{"compound": "Ti-Cr compound Ti2Cr", "space_group": "I4/mmm, tetragonal", "system": "+3% biaxial strain in the (001) plane", "method": "DFT (PBEsol)", "volume [Å³/atom]": 15.0}
{"compound": "SnSi5C4Ge2", "space_group": "P3m1", "method": "HSEsol", "volume [Å³/atom]": 14.1}
{"compound": "Zr-Pd-Sn compound ZrPd9Sn2", "space_group": "P4/mmm, tetragonal", "method": "DFT (r2SCAN)", "volume [Å³/atom]": 16.0}
{"compound": "Pd(IO3)2", "space_group": "Pbca, orthorhombic", "method": "LAK", "volume [Å³/atom]": 15.7, "measured": "volume 14.76 Å³/atom (293 K, diffraction)"}
{"compound": "Ru-Cu-Ag compound Ru4Cu3Ag2", "space_group": "Imm2, orthorhombic", "system": "at 6 GPa", "method": "DFT (r2SCAN)", "volume [Å³/atom]": 13.3}
{"compound": "Y-Pt-Cu compound YPt6Cu6", "space_group": "Immm, orthorhombic", "method": "DFT (r2SCAN)", "volume [Å³/atom]": 14.4}
{"compound": "SnGeSeTe", "space_group": "R3m", "system": "+2% uniaxial strain along [0001]", "method": "rVV10", "volume [Å³/atom]": 29.5}
{"compound": "Ba2TiZrO6", "space_group": "Amm2", "method": "SevenNet-l3i5 (machine-learned potential)", "volume [Å³/atom]": 14.6}
{"compound": "lanthanum iron silicide La2Fe5Si4", "space_group": "Fmmm, orthorhombic", "method": "DFT (r2SCAN)", "volume [Å³/atom]": 16.7}
{"compound": "calcium copper germanide CaCu2Ge2", "space_group": "P4/nmm, tetragonal", "method": "DFT (r2SCAN)", "volume [Å³/atom]": 17.2}
{"compound": "mercury neptunium oxide Hg2NpO4", "space_group": "P-1, triclinic", "method": "r2SCAN+rVV10", "volume [Å³/atom]": 16.5}
{"compound": "BaGe2Te3", "space_group": "P-3m1", "method": "revTPSS", "volume [Å³/atom]": 30.6}
{"compound": "zirconium indium hydride Zr3InH2", "space_group": "P4/mmm, tetragonal", "method": "DFT (r2SCAN)", "volume [Å³/atom]": 15.4}
{"compound": "rock-salt GaN", "space_group": "Fm-3m, cubic", "method": "BEEF-vdW", "volume [Å³/atom]": 9.8, "measured": "GaN (P63mc): volume 11.52 Å³/atom (diffraction)"}
{"compound": "MnP-type IrSi", "space_group": "Pnma", "method": "DFT (PBEsol)", "volume [Å³/atom]": 14.0, "measured": "volume 13.99 Å³/atom (diffraction)"}
{"compound": "FePdAl2", "space_group": "Fm-3m", "method": "DFT-LDA", "volume [Å³/atom]": 12.3}
{"compound": "Sc3TiPt12", "space_group": "P4/mmm", "method": "DFT (r2SCAN)", "volume [Å³/atom]": 15.6}
{"compound": "Sr2Au3Sn4Bi", "space_group": "P-4m2", "method": "DFT (r2SCAN)", "volume [Å³/atom]": 27.2}
{"compound": "Mg-Sc-Pt-Rh compound MgScPtRh", "space_group": "F-43m, cubic", "method": "DFT (PBEsol)", "volume [Å³/atom]": 15.8}
{"compound": "BaFePu2N4", "space_group": "Cmcm", "method": "DFT (r2SCAN)", "volume [Å³/atom]": 15.6}
{"compound": "Sc-Nb-Mo compound Sc2NbMo3", "space_group": "R-3m, rhombohedral", "method": "hybrid DFT (HSE06)", "volume [Å³/atom]": 18.5}
{"compound": "GaSb3S3Te3", "space_group": "Pm", "method": "rev-vdW-DF2", "volume [Å³/atom]": 27.5}
{"compound": "stranskiite (CuZn2As2O8)", "method": "DFT (PBEsol)", "volume [Å³/atom]": 12.0, "measured": "volume 12.06 Å³/atom (diffraction)"}
{"compound": "strontium bismuth oxide Sr4Bi6O19", "space_group": "I23, cubic", "method": "DFT (r2SCAN)", "volume [Å³/atom]": 15.8}
{"compound": "lanthanum aluminum silicide La2AlSi", "space_group": "Amm2, orthorhombic", "method": "DFT (r2SCAN)", "volume [Å³/atom]": 27.7}
{"compound": "W-Mo-Cr compound W2Mo8Cr", "space_group": "C2/m, monoclinic", "method": "DFT (r2SCAN)", "volume [Å³/atom]": 15.3}
{"compound": "Sn4SeTe3", "space_group": "Pmmm, orthorhombic", "method": "r2SCAN0+SOC", "volume [Å³/atom]": 30.8}
{"compound": "gold copper oxide AuCuO", "space_group": "P21/m, monoclinic", "method": "DFT (r2SCAN)", "volume [Å³/atom]": 15.1}
{"compound": "gray Se", "system": "-0.8% biaxial strain in the (11-20) plane", "method": "PBEsol+D3", "remark": "doubtful: it relaxed to a cell whose proportions differ from the given one's by over 8%", "volume [Å³/atom]": 22.8, "measured": "unstrained Se (P3121): volume 26.10 Å³/atom (diffraction)"}
{"compound": "Pt-Mn-In compound Pt2MnIn", "space_group": "Pmmn, orthorhombic", "method": "DFT (r2SCAN)", "volume [Å³/atom]": 16.3}
{"compound": "YZrCo2Al", "space_group": "Imm2", "method": "DFT (r2SCAN)", "volume [Å³/atom]": 17.4}
{"compound": "Sr2O(SO4)", "space_group": "C2/m, monoclinic", "method": "DFT (r2SCAN)", "volume [Å³/atom]": 15.4}